Calculated properties

[PBEsol] intermetallic PdNi2 [C2/m, no. 12]: magnetic moment per atom = 0.56 μB per atom
[r²SCAN] Fe2Te3S [Pm, no. 6]: net spin moment μS from a spin-orbit calculation = 0.28 μB per formula unit
[r²SCAN] La2TiPt3Si4 (lanthanum titanium platinum silicide) [P-4m2, no. 115]: La 5d orbital occupancy per atom = 2.2, La 5d-band center vs. EF (occupied states) = -2.80 eV, La 4f orbital occupancy per atom = 0.2, La 4f-band center vs. EF (occupied states) = -1.87 eV, Ti 3d orbital occupancy per atom = 2.9, Ti 3d-band center vs. EF (occupied states) = -1.56 eV
[r²SCAN] intermetallic FeCoGaAl [I-4m2, no. 119]: Fe 3d orbital occupancy per atom = 6.9, Fe 3d-band center vs. EF (occupied states) = -2.48 eV, Co 3d orbital occupancy per atom = 8.0, Co 3d-band center vs. EF (occupied states) = -1.98 eV, Ga 4s orbital occupancy per atom = 1.0, Ga 4s-band center vs. EF (occupied states) = -8.00 eV
[HSE06+D3(BJ)] C6H2B2Cl2O4 [P-1], at 1 GPa: calculated direct band gap = 4.526 eV
[r2SCAN+U+rVV10 shifted to the HSE06 gap] RbPbCoCl5 (rubidium lead cobalt chloride) [C2/c, no. 15]: static refractive index n(0) = 1.77, high-frequency dielectric constant ε∞ = 3.13, refractive index at 589 nm = 1.81, long-wavelength refractive-index anisotropy = 0.032, double refraction for 589 nm light = 0.034, constringence = 26
[r²SCAN] KRuIrO6 (potassium ruthenium iridium oxide) [P312, no. 149]: cohesive energy with SOC = 4.49 eV per atom
[r²SCAN] intermetallic ScNbRu2 [Fm-3m, no. 225]: N(EF) = 0.13 per eV per atom
[r²SCAN] BiCoS2 (bismuth cobalt sulfide) [R-3m, no. 166]: interband ε2 at 3 eV = 12, interband ε2 at 5 eV = 5.4
[r2SCAN with HSE06 band edges] SrAl2GeO6 [C2/c, no. 15], O interstitial (O_i): zero-phonon line (ZPL) for hole capture at q = -1 = 3.07 eV, Franck–Condon shift for hole capture at charge -1 = 2.46 eV, average phonon energy ⟨ħω⟩ for hole trapping at a defect of charge -1 = 26 meV, lower-bound estimate of the Huang–Rhys parameter S for hole trapping in charge state -1 = 93.5, classical activation barrier to radiationless hole capture at a centre of charge -1 = 0.04 eV
[r²SCAN] SrSbBiO6 [P312], -3% uniaxial strain along [11-20]: calculated direct band gap = 2.573 eV
[HSE06+SOC] ZnP (zinc phosphide) [Pbca, no. 61], p-type conduction: maximum PF/τ at room temperature = 6.7 ×10¹⁰ W/(m K² s), maximum PF/τ at 600 K = 17 ×10¹⁰ W/(m K² s), maximum PF/τ at 900 K = 30 ×10¹⁰ W/(m K² s)
[r²SCAN] BaH6F8 [P-62c, no. 190]: average QTAIM charge of Ba = 1.80 e, average QTAIM charge of H = 0.75 e, average QTAIM charge of F = -0.79 e
[r2SCAN+SOC] Sr3SnTe4 (strontium tin telluride) [P4/mmm, no. 123], p-type conduction (remark: The undoped crystal's own electrons and holes change the coefficient by 10 μV/K or more up to 10¹⁸ per cm³ at 900 K, and the second set's often at heavier doping and lower temperature too. Those values hang on the gap, and on giving electrons and holes the same relaxation time. r2SCAN usually makes a gap too narrow. HSE06 gives these bands a gap of 1.06 eV): maximum PF/τ at room temperature = 27 ×10¹⁰ W/(m K² s), maximum PF/τ at 600 K = 42 ×10¹⁰ W/(m K² s), maximum PF/τ at 900 K = 54 ×10¹⁰ W/(m K² s)
[RS-DDH] Ca5Bi2O2 (calcium bismuth oxide) [P4/mmm, no. 123], under biaxial strain of +3.6% in the (001) plane: calculated band gap = 1.42 eV
[r2SCAN+U] LiCrP2O7 [C2, no. 5] (remark: without scattering by spins): κph,a (300 K, r2SCAN+U BTE) = 3.34 W/mK, κ_lat,b (300 K, BTE, r²SCAN+U) = 2.58 W/mK, κph ∥ c (300 K, BTE, r2SCAN with Hubbard U) = 4.11 W/mK, phonon thermal conductivity κph in the direction where it is highest, from the Boltzmann equation with r2SCAN+U at room temperature = 4.23 W/mK, average κL at room temperature without isotope scattering (r2SCAN+U, phonon BTE) = 3.28 W/mK
[HSE06+SOC] chalcopyrite AgInSe2, p-type conduction: peak relaxation-time-normalized power factor at room temperature with S at least 100 μV K⁻¹ in absolute value = 6.0 ×10¹⁰ W/(m K² s), peak relaxation-time-normalized power factor at 600 K with S at least 100 μV K⁻¹ in absolute value = 25 ×10¹⁰ W/(m K² s)
[r2SCAN+rVV10] BiIrF8 (bismuth iridium fluoride) [P21/m, no. 11]: V/N = 14.3 A^3/atom
[r²SCAN] ZrIrAs [Imm2]: plasma energy = 3.56 eV, RMS Fermi velocity = 5.09 ×10⁵ m/s, resistivity–mean free path product (ρλ) = 20.6 ×10⁻¹⁶ Ω m², minimum plasma energy ħω_p = 3.30 eV, ħω_p (max) = 3.72 eV, electrical resistivity times electron mean free path (ρ·λ) for transport along the best axis = 18.6 ×10⁻¹⁶ Ω m²
[r²SCAN] Rb2Tl2CdF6 [C2/m]: m*_DOS (electrons) = 0.56 m_e, effective density of states for electrons at room temperature = 1.1e+19 per cm³, energy offset of the second conduction band from the first = 0.54 eV, valence-band hole effective mass = 2.8 m_e, hole DOS mass mdh = 3.0 m_e, effective density of states in the valence band at room temperature = 1.3e+20 per cm³
[DD-r2SCANH] Bi2TeO6 [Cmce, no. 64], -1% uniaxial strain parallel to [010]: calculated direct band gap = 3.181 eV
[r²SCAN] intermetallic La3Au2In [P4/mmm, no. 123]: G = 19.9 GPa, Young's modulus of elasticity = 54.1 GPa, Poisson's ratio (μ) = 0.36, density ρ = 9.10 g/cm^3, bulk modulus = 63.6 GPa, A^U = 0.33
[r²SCAN] Ba3LaRhO6 (barium lanthanum rhodium oxide) [R-3c, no. 167]: V/N = 16.8 A^3/atom
[r²SCAN] BiTh2N2 (bismuth thorium nitride) [I4/mmm, no. 139]: E_form = -1.73 eV per atom
[r2SCAN+SOC] Ba3SiO5 [P-43m, no. 215], electron transport: Seebeck coefficient at 900 K and a carrier concentration of 1e+18 cm⁻³ = -530 μV/K, Seebeck coefficient at 900 K and a carrier concentration of 1e+19 cm⁻³ = -334 μV/K, Seebeck coefficient at 900 K and a carrier concentration of 1e+20 cm⁻³ = -153 μV/K, Seebeck coefficient at 900 K and a carrier concentration of 1e+21 cm⁻³ = -77 μV/K
[r2SCAN+rVV10] In2TeS4 [I4/m, no. 87], 300 K: median free path of the heat carriers = 48 nm, median speed of heat-carrying phonons = 1.9 km s⁻¹, τ_median of heat-conducting phonons = 23 ps
[r²SCAN] zabuyelite (Li2CO3): elastic constant C46 = 17.0 GPa
[r²SCAN] intermetallic NbAu2 [P6/mmm, no. 191], under biaxial strain of +1% in the (0001) plane: cell parameter a = 4.708 Å, c-axis length = 2.735 Å, density ρ = 15.40 g/cm^3, nearest-neighbor distance averaged over all atoms = 2.724 Å, d_min(Nb–first shell) = 2.735 Å, longest Nb bond length in the first coordination shell = 3.043 Å [experiment: unstrained NbAu2 (P6/mmm): a = 4.61, c = 2.72 Å (diffraction)]
[r²SCAN] CaLa2Cu2O6 (calcium lanthanum copper oxide) [I4/mmm, no. 139], (1 0 1)-oriented surface, CuO-terminated, with O beneath: perpendicular relaxation of the outermost oxygen atoms away from the slab's central plane = -0.02 Å, perpendicular relaxation of the outermost copper atoms away from the slab's central plane = -0.04 Å
[r²SCAN] InAl2P3 [Imm2], at 4 GPa: cell parameter a = 3.906 Å, b-axis length = 11.72 Å, c-axis length = 5.530 Å, density ρ = 3.433 g/cm^3, nearest-neighbor distance averaged over all atoms = 2.358 Å, d_min(Al–first shell) = 2.327 Å
[PBEsol] CaPtN (calcium platinum nitride) [P42/mmc, no. 131], under biaxial strain of +3% in the (110) plane: calculated band gap = 0.00 eV
[r²SCAN] MgMnSc4S8 (magnesium manganese scandium sulfide) [R3m, no. 160]: constant-volume specific heat capacity at 298 K = 0.610 J g⁻¹ K⁻¹